Simulation summary

| formula | symmetry | method | result | experiment |
|---|---|---|---|---|
| Ni₃CrSe₄ (nickel chromium selenide) | P4̄3m | r²SCAN + spin-orbit coupling | magnetic anisotropy energy density -0.098 MJ/m³; magnetic anisotropy energy (MAE) -0.032 meV per magnetic atom | - |
| tetragonal Heusler Rh₂FeSn | - | r²SCAN + spin-orbit coupling | magnetic anisotropy energy density -1.98 MJ/m³; magnetic anisotropy energy (MAE) -0.74 meV per magnetic atom; spin part of the magnetisation 0.81 T | saturation moment per atom = 0.925 μB |
| K₂NaMnCl₆ (potassium sodium manganese chloride) | I4/m | r²SCAN + spin-orbit coupling | magnetic anisotropy energy density 0.26 MJ/m³; magnetic anisotropy energy (MAE) 0.41 meV per magnetic atom; spin part of the magnetisation 0.19 T | - |
| Ti₂NbIn₂ intermetallic | C2/m | r²SCAN + spin-orbit coupling | magnetic anisotropy energy density 0.12 MJ/m³; magnetic anisotropy energy (MAE) 0.035 meV per magnetic atom | - |
| Mn₃Au₅ intermetallic | P4/mmm | r²SCAN + spin-orbit coupling | magnetic anisotropy energy density -5.55 MJ/m³; magnetic anisotropy energy (MAE) -1.5 meV per magnetic atom | - |
| MnHfSe3 | Ama2 | r²SCAN + spin-orbit coupling | magnetic anisotropy energy density 0.020 MJ/m³; magnetic anisotropy energy (MAE) 0.015 meV per magnetic atom | - |
| YCrF₆ (yttrium chromium fluoride) | C2/m | r²SCAN + spin-orbit coupling | magnetic anisotropy energy density 0.072 MJ/m³; magnetic anisotropy energy (MAE) 0.046 meV per magnetic atom; spin part of the magnetisation 0.34 T | - |
| Rh2VGe | I4/mmm | r²SCAN + spin-orbit coupling | magnetic anisotropy energy density 0.70 MJ/m³; magnetic anisotropy energy (MAE) 0.24 meV per magnetic atom; anisotropy field 6.4 T; magnetic hardness parameter κ 3.39; theoretical maximum energy product 15 kJ/m³; spin part of the magnetisation 0.28 T | - |
| RbKAgF₆ (rubidium potassium silver fluoride) | Cm | r²SCAN + spin-orbit coupling | magnetic anisotropy energy density 0.19 MJ/m³; magnetic anisotropy energy (MAE) 0.17 meV per magnetic atom | - |
| FeCo₇ intermetallic | P4/mmm | r²SCAN + spin-orbit coupling | magnetic anisotropy energy density -0.38 MJ/m³; magnetic anisotropy energy (MAE) -0.026 meV per magnetic atom; spin part of the magnetisation 2.07 T | - |
| NiAs-type CrTe | P6₃/mmc | r²SCAN + spin-orbit coupling | magnetic anisotropy energy density 1.68 MJ/m³; magnetic anisotropy energy (MAE) 0.50 meV per magnetic atom; anisotropy field 4.3 T; magnetic hardness parameter κ 1.48; theoretical maximum energy product 192 kJ/m³; spin part of the magnetisation 0.98 T | magnetic anisotropy constant = -0.15 MJ/m³ (hexagonal, 283 K, K1), saturation magnetisation = 0.302 T (298 K) |
| MgMnPd₂ intermetallic | P4/mmm | r²SCAN + spin-orbit coupling | magnetic anisotropy energy density 0.45 MJ/m³; magnetic anisotropy energy (MAE) 0.17 meV per magnetic atom | - |
| Zr3MnAl3Ge2 | P-62m | r²SCAN + spin-orbit coupling | magnetic anisotropy energy density 0.054 MJ/m³; magnetic anisotropy energy (MAE) 0.052 meV per magnetic atom | - |
| La₁₂Co₆Ge (lanthanum cobalt germanide) | Im3̄ | r²SCAN + spin-orbit coupling | magnetic anisotropy energy density 0.058 MJ/m³; magnetic anisotropy energy (MAE) 0.031 meV per magnetic atom | - |
| Co₂Rh₃Ir₃ intermetallic | Immm | r²SCAN + spin-orbit coupling | magnetic anisotropy energy density 1.71 MJ/m³; magnetic anisotropy energy (MAE) 0.57 meV per magnetic atom; anisotropy field 8.7 T; magnetic hardness parameter κ 2.95; theoretical maximum energy product 49 kJ/m³; spin part of the magnetisation 0.50 T | - |
| Ni₂RuS₄ (nickel ruthenium sulfide) | Imma | r²SCAN + spin-orbit coupling | magnetic anisotropy energy density 0.31 MJ/m³; magnetic anisotropy energy (MAE) 0.21 meV per magnetic atom; spin part of the magnetisation 0.08 T | - |
| ZnVP2O7 | P-1 | r²SCAN + spin-orbit coupling | magnetic anisotropy energy density 0.018 MJ/m³; magnetic anisotropy energy (MAE) 0.014 meV per magnetic atom; spin part of the magnetisation 0.29 T | - |
| Ta2CoNiIr2Zn2 | P-4m2 | r²SCAN + spin-orbit coupling | magnetic anisotropy energy density 0.95 MJ/m³; magnetic anisotropy energy (MAE) 0.67 meV per magnetic atom | - |
| barbosalite (Fe₃(PO₄)₂(OH)₂) | - | r²SCAN + spin-orbit coupling | magnetic anisotropy energy density 0.26 MJ/m³; magnetic anisotropy energy (MAE) 0.098 meV per magnetic atom | - |
| Sr₂GaRuO₆ (strontium gallium ruthenium oxide) | C2/m | r²SCAN + spin-orbit coupling | magnetic anisotropy energy density 0.26 MJ/m³; magnetic anisotropy energy (MAE) 0.20 meV per magnetic atom | - |
| Ca₃CoIn₃Sn₂ intermetallic | P6̄2m | r²SCAN + spin-orbit coupling | magnetic anisotropy energy density -0.31 MJ/m³; magnetic anisotropy energy (MAE) -0.43 meV per magnetic atom | - |
| Fe₅Ge₃ (iron germanide) | C2/c | r²SCAN + spin-orbit coupling | magnetic anisotropy energy density 0.21 MJ/m³; magnetic anisotropy energy (MAE) 0.027 meV per magnetic atom; anisotropy field 0.38 T; magnetic hardness parameter κ 0.37; theoretical maximum energy product 298 kJ/m³; spin part of the magnetisation 1.37 T | Fe5Ge3 (B8_2, P63/mmc): saturation moment per atom = 1 μB (0 K); Fe5Ge3 (hexagonal, P63/mmc): magnetic anisotropy constant = -0.5 MJ/m³ (298 K, K1) |
| Ni₂FeSi (nickel iron silicide) | P4/mmm | r²SCAN + spin-orbit coupling | magnetic anisotropy energy density 1.33 MJ/m³; magnetic anisotropy energy (MAE) 0.36 meV per magnetic atom | - |
| Rb₂VAs₂ (rubidium vanadium arsenide) | Ibam | r²SCAN + spin-orbit coupling | magnetic anisotropy energy density 0.43 MJ/m³; magnetic anisotropy energy (MAE) 0.43 meV per magnetic atom | - |
| MnRuZn₂ intermetallic | I4/mmm | r²SCAN + spin-orbit coupling | magnetic anisotropy energy density 2.47 MJ/m³; magnetic anisotropy energy (MAE) 0.84 meV per magnetic atom; anisotropy field 6.4 T; magnetic hardness parameter κ 1.83; theoretical maximum energy product 185 kJ/m³; spin part of the magnetisation 0.96 T | - |
| Lu₂Co₇ intermetallic | R3̄m | r²SCAN + spin-orbit coupling | magnetic anisotropy energy density 5.76 MJ/m³; magnetic anisotropy energy (MAE) 0.64 meV per magnetic atom; anisotropy field 15 T; magnetic hardness parameter κ 2.73; theoretical maximum energy product 192 kJ/m³; spin part of the magnetisation 0.98 T | - |
| CoRh₆Pt intermetallic | C2/m | r²SCAN + spin-orbit coupling | magnetic anisotropy energy density 0.46 MJ/m³; magnetic anisotropy energy (MAE) 0.31 meV per magnetic atom | - |
| Y2CoSi2 | C2/m | r²SCAN + spin-orbit coupling | magnetic anisotropy energy density 0.21 MJ/m³; magnetic anisotropy energy (MAE) 0.12 meV per magnetic atom; spin part of the magnetisation 0.16 T | - |
| SrMnO2Br | Cmcm | r²SCAN + spin-orbit coupling | magnetic anisotropy energy density 0.96 MJ/m³; magnetic anisotropy energy (MAE) 0.59 meV per magnetic atom | - |